Computed values

With r2SCAN+U, we obtain for ScCrO3 [Pnma] a highest phonon frequency of 756 cm-1, a highest longitudinal phonon frequency at gamma of 756 cm-1, a mean phonon frequency of 395 cm-1, a Debye temperature of the mean phonon frequency of 758 K, a widest phonon gap of 28 cm-1 and a zero point energy of 73.4 meV/atom.
With r2SCAN, we obtain for LaCuSeS [P21/c] a highest phonon frequency of 302 cm-1, a highest longitudinal phonon frequency at gamma of 302 cm-1, a mean phonon frequency of 148 cm-1, a Debye temperature of the mean phonon frequency of 284 K, a widest phonon gap of 15 cm-1 and a zero point energy of 27.5 meV/atom.
With r2SCAN+rVV10, we obtain for W7MoSe16 [P-6m2] a highest phonon frequency of 334 cm-1, a mean phonon frequency of 192 cm-1, a Debye temperature of the mean phonon frequency of 368 K, a widest phonon gap of 19 cm-1, a zero point energy of 35.7 meV/atom and an isochoric specific heat at 298 K of 0.209 J/(g K).
With r2SCAN, we obtain for zinc sulfide [P3m1] a highest phonon frequency of 343 cm-1, a highest longitudinal phonon frequency at gamma of 343 cm-1, a mean phonon frequency of 213 cm-1, a Debye temperature of the mean phonon frequency of 409 K, a widest phonon gap of 62 cm-1 and a zero point energy of 39.7 meV/atom. Experiment gives ZnS (F-43m) a Debye temperature of 339 K (calorimetric, low-temperature heat capacity). Experiment gives ZnS (β, F-43m) a zone-centre LO phonon of 352 cm⁻¹.
Calculations on CaMn2Bi2 [P-3m1] with r2SCAN+rVV10 yield a highest phonon frequency of 198 cm-1, a highest longitudinal phonon frequency at gamma of 198 cm-1, a mean phonon frequency of 119 cm-1, a Debye temperature of the mean phonon frequency of 229 K, a widest phonon gap of 35 cm-1 and a zero point energy of 22.2 meV/atom.
Calculations on Mg14CdZnO16 [Pmmm] with r2SCAN yield a highest phonon frequency of 710 cm-1, a highest longitudinal phonon frequency at gamma of 709 cm-1, a mean phonon frequency of 373 cm-1, a Debye temperature of the mean phonon frequency of 716 K, a widest phonon gap of 13 cm-1 and a zero point energy of 69.4 meV/atom.
With r2SCAN+rVV10, we obtain for Hg3ZrS2Cl6 [P21/c] a highest phonon frequency of 357 cm-1, a highest longitudinal phonon frequency at gamma of 357 cm-1, a mean phonon frequency of 158 cm-1, a Debye temperature of the mean phonon frequency of 302 K, a widest phonon gap of 70 cm-1 and a zero point energy of 29.3 meV/atom.
With r2SCAN+rVV10, we obtain for K3VS4 [Pnma] a highest phonon frequency of 517 cm-1, a highest longitudinal phonon frequency at gamma of 517 cm-1, a mean phonon frequency of 187 cm-1, a Debye temperature of the mean phonon frequency of 358 K, a widest phonon gap of 202 cm-1 and a zero point energy of 34.7 meV/atom.
With r2SCAN, we obtain for Ta3O8 [Pmma] (remark: has imaginary modes; may be too low, without LO-TO splitting) a highest phonon frequency of 979 cm-1.
With r2SCAN, we obtain for dichromium nitride [P-31m] a highest phonon frequency of 625 cm-1, a mean phonon frequency of 341 cm-1, a Debye temperature of the mean phonon frequency of 654 K, a widest phonon gap of 83 cm-1, a zero point energy of 63.4 meV/atom and an isochoric specific heat at 298 K of 0.498 J/(g K).
Calculations on BaGa2Te2Se2 [Cccm] with r2SCAN+rVV10 yield a highest phonon frequency of 267 cm-1, a mean phonon frequency of 127 cm-1, a Debye temperature of the mean phonon frequency of 243 K, a widest phonon gap of 16 cm-1, a zero point energy of 23.6 meV/atom and an isochoric specific heat at 298 K of 0.243 J/(g K).
With r2SCAN, we obtain for SrSiTeO6 [P312] a highest phonon frequency of 822 cm-1, a highest longitudinal phonon frequency at gamma of 822 cm-1, a mean phonon frequency of 436 cm-1, a Debye temperature of the mean phonon frequency of 836 K, a widest phonon gap of 34 cm-1 and a zero point energy of 81.0 meV/atom.
Calculations on BaLaCrO4 [I4mm] with r2SCAN+U yield a highest phonon frequency of 734 cm-1, a highest longitudinal phonon frequency at gamma of 657 cm-1, a mean phonon frequency of 292 cm-1, a Debye temperature of the mean phonon frequency of 561 K, a widest phonon gap of 10 cm-1 and a zero point energy of 54.3 meV/atom.
With r2SCAN, we obtain for BeCdGe2As4 [I-4] a highest phonon frequency of 473 cm-1, a highest longitudinal phonon frequency at gamma of 473 cm-1, a mean phonon frequency of 203 cm-1, a Debye temperature of the mean phonon frequency of 390 K, a widest phonon gap of 159 cm-1 and a zero point energy of 37.8 meV/atom.
Calculations on Y3CuSnS7 [P63] with r2SCAN yield a highest phonon frequency of 397 cm-1, a highest longitudinal phonon frequency at gamma of 397 cm-1, a mean phonon frequency of 198 cm-1, a Debye temperature of the mean phonon frequency of 380 K, a widest phonon gap of 15 cm-1 and a zero point energy of 36.8 meV/atom.
Calculations on ScIn2F6 [P-1] with r2SCAN (remark: has imaginary modes; may be too low, without LO-TO splitting) yield a highest phonon frequency of 589 cm-1.
With r2SCAN+rVV10, we obtain for Cs2CaThTe4 [P2/m] a highest phonon frequency of 196 cm-1, a highest longitudinal phonon frequency at gamma of 196 cm-1, a mean phonon frequency of 89 cm-1, a Debye temperature of the mean phonon frequency of 171 K, a widest phonon gap of 0 cm-1 and a zero point energy of 16.6 meV/atom.
Calculations on Pt8In2As [P4/mmm] with r2SCAN yield a highest phonon frequency of 236 cm-1, a mean phonon frequency of 119 cm-1, a Debye temperature of the mean phonon frequency of 228 K, a widest phonon gap of 15 cm-1, a zero point energy of 22.1 meV/atom and an isochoric specific heat at 298 K of 0.143 J/(g K).
Calculations on BaSrPdO3 [C2/m] with r2SCAN yield a highest phonon frequency of 679 cm-1, a highest longitudinal phonon frequency at gamma of 667 cm-1, a mean phonon frequency of 241 cm-1, a Debye temperature of the mean phonon frequency of 462 K, a widest phonon gap of 44 cm-1 and a zero point energy of 44.8 meV/atom.
With r2SCAN+rVV10, we obtain for In4Se3S2 [C2/m] a highest phonon frequency of 265 cm-1, a mean phonon frequency of 132 cm-1, a Debye temperature of the mean phonon frequency of 254 K, a widest phonon gap of 25 cm-1, a zero point energy of 24.6 meV/atom and an isochoric specific heat at 298 K of 0.284 J/(g K).
With r2SCAN, we obtain for CuIrAsO6 [P-31c] (remark: has imaginary modes; may be too low, without LO-TO splitting) a highest phonon frequency of 683 cm-1.
Calculations on wolframite-type MnMoO4 [P2/c] with r2SCAN+U yield a highest phonon frequency of 858 cm-1, a highest longitudinal phonon frequency at gamma of 857 cm-1, a mean phonon frequency of 373 cm-1, a Debye temperature of the mean phonon frequency of 715 K, a widest phonon gap of 19 cm-1 and a zero point energy of 69.3 meV/atom.
Calculations on barium nonahydridorhenate [P63/mmc] with r2SCAN yield a highest phonon frequency of 2130 cm-1, a mean phonon frequency of 969 cm-1, a Debye temperature of the mean phonon frequency of 1859 K, a widest phonon gap of 757 cm-1, a zero point energy of 180.3 meV/atom and an isochoric specific heat at 298 K of 0.332 J/(g K).
With r2SCAN+rVV10, we obtain for MnGeSe4 [P2/m] a highest phonon frequency of 297 cm-1, a mean phonon frequency of 157 cm-1, a Debye temperature of the mean phonon frequency of 302 K, a widest phonon gap of 0 cm-1, a zero point energy of 29.3 meV/atom and an isochoric specific heat at 298 K of 0.320 J/(g K).
With r2SCAN, we obtain for CsCl-type LaIn [Pm-3m] a highest phonon frequency of 149 cm-1, a mean phonon frequency of 85 cm-1, a Debye temperature of the mean phonon frequency of 163 K, a widest phonon gap of 0 cm-1, a zero point energy of 15.8 meV/atom and an isochoric specific heat at 298 K of 0.193 J/(g K).
Calculations on Pt2AlCrO8 [Immm] with r2SCAN (remark: may be too low, without LO-TO splitting) yield a highest phonon frequency of 777 cm-1.